{"formula": "monoclinic C6H18F4GeP2", "sg": "#14", "xc": "r²SCAN+rVV10", "E_f [eV atom⁻¹]": -0.63}
{"formula": "tetragonal ZnAlBO4", "sg": "#82", "case": "at a pressure of 8 GPa", "xc": "r²SCAN", "softest optical mode frequency at q = 0 (negative if unstable) [cm⁻¹]": 196.0, "average electronic part of the relative permittivity": 2.970, "isotropically averaged refractive index n(λ → ∞)": 1.723, "linear birefringence (e-ray index minus o-ray index)": -0.004}
{"formula": "monoclinic zirconium digermanide", "sg": "#11", "xc": "LDA", "DOS within ~0.4 eV of E_F [states/eV per atom]": 0.297}
{"formula": "Mg5CuO6", "sg": "C2/m", "case": "Fe substituting for Cu, 1 in 4", "xc": "r²SCAN", "unit cell dimension a [Å]": 5.213, "b [Å]": 8.863, "lattice constant c [Å]": 5.214, "average distance from the dopant site to its 4 nearest neighbors [Å]": 2.060, "per-atom volume change ΔV/V_0 [%]": 0.234}
{"formula": "orthorhombic Cs2KTlSb2", "sg": "#72", "xc": "r²SCAN+rVV10", "Tl–Sb nearest-neighbor distance [Å]": 3.00, "K–Sb nearest-neighbor distance [Å]": 3.47, "Cs–Sb nearest-neighbor distance [Å]": 3.79}
{"formula": "tetragonal CaZn2GeSi", "sg": "#119", "xc": "LDA", "volume per atom [Å3/atom]": 17.8}
{"formula": "Ga/AlSb(001) metal-semiconductor junction", "xc": "r²SCAN with HSE06 band edges", "remark": "this method failed a lab check: a barrier's change between two contacts on one III–V crystal; this method failed a lab check: a barrier's change between two nitrides or other such compounds on Si or Ge", "Φ_Bn [eV]": 1.13, "Φ_Bp [eV]": 0.438}
{"formula": "Cu6Fe2SnS8", "sg": "P-4m2", "case": "+1.5% biaxial strain in the (001) plane", "xc": "r²SCAN", "remark": "not the ground state", "volume per atom [Å3/atom]": 18.2, "experiment": "unstrained Cu6Fe2SnS8 (P-4m2): volume = 18.22 Å³/atom (diffraction)"}
{"formula": "R-3m NaTlO2(10-11) on an Ibam SiSe2(100) substrate", "xc": "r²SCAN+rVV10", "work of separation (WoS) [J/m^2]": 0.20, "minimum distance across the interface d_min [Å]": 2.79, "interface dipole [eV]": -0.27}
{"formula": "tetragonal Ba2Ru2Cu4As3P2", "sg": "#139", "case": "(001)-oriented surface", "xc": "r²SCAN", "surface formation energy [J/m^2]": 0.71}
{"formula": "CoIrSb2Te2", "sg": "P21", "xc": "GGA-PBEsol", "electron band mass [mₑ]": 0.87}
{"formula": "tetragonal HgPd4F12", "sg": "#139", "xc": "r²SCAN", "volume per atom [Å3/atom]": 15.2}
{"formula": "I-42d AgInSe2(101) deposited on I-42d CdGeAs2(101), fit 2", "xc": "HSE", "remark": "this method missed its lab check", "E_v(AgInSe2) - E_v(CdGeAs2) [eV]": -0.16, "E_c(AgInSe2) - E_c(CdGeAs2) [eV]": 0.28}
{"formula": "Fm-3m Ni(110) on a P21/c La2SiO5(100) substrate", "xc": "r²SCAN+rVV10", "remark": "this method failed a lab check: work of separation", "work of separation (WoS) [J/m^2]": 1.56}
{"formula": "orthorhombic BaAgScS3", "sg": "#62", "case": "Ba-site vacancy (V_Ba), under the most favorable growth conditions for the defect", "xc": "r²SCAN with HSE06 band edges", "formation energy at the VBM for charge state 0 [eV]": 1.85, "formation energy at the VBM for charge state -1 [eV]": 1.88, "formation energy at the VBM for charge state -2 [eV]": 2.02}
{"formula": "rhombohedral CdGa4As4Se", "sg": "#160", "case": "holes in the valence band", "xc": "HSE06 + SOC", "(S²σ/τ)_max at T = 300 K subject to abs(S) ≥ 100 μV/K [×10¹⁰ W/(m K² s)]": 2.8}